First-principles data

* Co3Rh5 in P-4m2: r2SCAN meta-GGA maximum atomic magnetic moment μ_max 2.28 Bohr magnetons, μ_0M 1.23 T, Fermi-level spin polarization magnitude 56 %, E(lowest non-FM order) − E(FM) 142 meV per magnetic atom
* TaPt in Pmma: r2SCAN meta-GGA (remark: the magnetic order is undecided) maximum atomic magnetic moment μ_max 0.25 Bohr magnetons, μ_0M 0.00 T, Fermi-level spin polarization magnitude 0.00 %, E(lowest non-FM order) − E(FM) -3 meV per magnetic atom
* Ti3Cu3Sb4 in R-3m: r2SCAN+rVV10 (remark: the magnetic order is undecided) maximum atomic magnetic moment μ_max 0.43 Bohr magnetons, μ_0M 0.00 T, Fermi-level spin polarization magnitude 0.00 %, E(lowest non-FM order) − E(FM) -1 meV per magnetic atom
* La3ZnSn2 in Pnma: r2SCAN+rVV10 (remark: the magnetic order is undecided) maximum atomic magnetic moment μ_max 0.16 Bohr magnetons, μ_0M 0.07 T, Fermi-level spin polarization magnitude 65 %, E(lowest non-FM order) − E(FM) 3 meV per magnetic atom
* HoTiGe in P4/nmm: r2SCAN meta-GGA (remark: 4f moments left out) maximum atomic magnetic moment μ_max 0.73 Bohr magnetons, μ_0M 0.09 T, Fermi-level spin polarization magnitude 32 %, E(lowest non-FM order) − E(FM) 5 meV per magnetic atom; vs experimental value: ordered moment 10 μB (for Ho, at 2 K, by neutron diffraction, on a powder)
* Mn4FeGa in Cmmm: r2SCAN meta-GGA maximum atomic magnetic moment μ_max 3.50 Bohr magnetons, μ_0M 0.00 T, Fermi-level spin polarization magnitude 0.00 %, E(lowest non-FM order) − E(FM) -117 meV per magnetic atom
* Ba3SrNiO5 in P4/nmm: r2SCAN+U maximum atomic magnetic moment μ_max 1.61 Bohr magnetons, μ_0M 0.00 T, E(lowest non-FM order) − E(FM) -18 meV per magnetic atom
* BeMnO3 in R-3: r2SCAN+U maximum atomic magnetic moment μ_max 2.57 Bohr magnetons, μ_0M 0.00 T, E(lowest non-FM order) − E(FM) -13 meV per magnetic atom
* NiFe2Ti3(PO4)6 in R3: r2SCAN+U (remark: the magnetic order is undecided) maximum atomic magnetic moment μ_max 3.56 Bohr magnetons, μ_0M 0.16 T, E(lowest non-FM order) − E(FM) -1 meV per magnetic atom
* LaWO3 in Pnma: HSE06 hybrid DFT maximum atomic magnetic moment μ_max 1.22 Bohr magnetons, μ_0M 0.00 T, E(lowest non-FM order) − E(FM) -269 meV per magnetic atom
* Ba2BiFeO6 in Fm-3m: r2SCAN+U maximum atomic magnetic moment μ_max 3.93 Bohr magnetons, μ_0M 0.00 T, E(lowest non-FM order) − E(FM) -126.8 meV per magnetic atom
* Hf3Co4Si4 in Immm: r2SCAN meta-GGA maximum atomic magnetic moment μ_max 0.56 Bohr magnetons, μ_0M 0.15 T, Fermi-level spin polarization magnitude 1 %, E(lowest non-FM order) − E(FM) 6 meV per magnetic atom
* Gd7Ti8O26 in P1: r2SCAN+U (remark: the magnetic order is undecided) maximum atomic magnetic moment μ_max 6.83 Bohr magnetons, μ_0M 0.17 T, E(lowest non-FM order) − E(FM) -2 meV per magnetic atom
* Mg2Cr5C3 in P21/m: r2SCAN meta-GGA maximum atomic magnetic moment μ_max 2.92 Bohr magnetons
* Sr2FeAuS4 in Pmc21: r2SCAN meta-GGA maximum atomic magnetic moment μ_max 3.39 Bohr magnetons, μ_0M 0.00 T
* bilayer ruthenate Ca3Ru2O7: r2SCAN meta-GGA (remark: the magnetic order is undecided) maximum atomic magnetic moment μ_max 1.13 Bohr magnetons, μ_0M 0.32 T, Fermi-level spin polarization magnitude 100 %, E(lowest non-FM order) − E(FM) 0.0 meV per magnetic atom; vs experimental value: ordered moment 1.8 μB (orthorhombic double-layered perovskite, AF-b phase, single crystal, for Ru, 3.5 K, magnetic neutron diffraction)
* InTaF3 in P-3: r2SCAN meta-GGA (remark: the magnetic order is undecided) maximum atomic magnetic moment μ_max 0.05 Bohr magnetons, μ_0M 0.02 T, Fermi-level spin polarization magnitude 31 %
* LaMgNiN3 in P4/nmm: r2SCAN meta-GGA (remark: the magnetic order is undecided) maximum atomic magnetic moment μ_max 0.76 Bohr magnetons, μ_0M 0.16 T, Fermi-level spin polarization magnitude 14 %, E(lowest non-FM order) − E(FM) 0.0 meV per magnetic atom
* Cu3Au-type VPt3: r2SCAN meta-GGA maximum atomic magnetic moment μ_max 1.69 Bohr magnetons, μ_0M 0.27 T, Fermi-level spin polarization magnitude 62 %, E(lowest non-FM order) − E(FM) 41 meV per magnetic atom; vs experimental value: saturation moment per atom 0.0253 μB (Cu3Au type, atomically ordered); VPt3 (phase not stated): ordered moment 1 μB (for V, 1.7 K, atomically ordered)
* MgMn2 in P63/mmc: r2SCAN meta-GGA maximum atomic magnetic moment μ_max 3.72 Bohr magnetons, μ_0M 0.00 T, Fermi-level spin polarization magnitude 0.00 %, E(lowest non-FM order) − E(FM) -230 meV per magnetic atom
* YCrNbO6 in P4/nmm: r2SCAN+U (remark: the magnetic order is undecided) maximum atomic magnetic moment μ_max 1.52 Bohr magnetons, μ_0M 0.19 T, Fermi-level spin polarization magnitude 60 %, E(lowest non-FM order) − E(FM) 0.0 meV per magnetic atom
* Sr3CoNbN4 in Pnna: r2SCAN meta-GGA maximum atomic magnetic moment μ_max 1.70 Bohr magnetons, μ_0M 0.00 T, E(lowest non-FM order) − E(FM) -3 meV per magnetic atom
* AlB2-type chromium diboride: DFT (PBEsol) maximum atomic magnetic moment μ_max 1.02 Bohr magnetons, μ_0M 0.00 T, Fermi-level spin polarization magnitude 0.00 %, E(lowest non-FM order) − E(FM) -31 meV per magnetic atom; vs experimental value: ordered moment 0.5 μB (hexagonal C32 (AlB2-type), single crystal, for Cr, neutron scattering)
* Ti6IrCu in Pmna: r2SCAN meta-GGA (remark: the magnetic order is undecided) maximum atomic magnetic moment μ_max 0.37 Bohr magnetons, μ_0M 0.11 T, Fermi-level spin polarization magnitude 1 %, E(lowest non-FM order) − E(FM) -1 meV per magnetic atom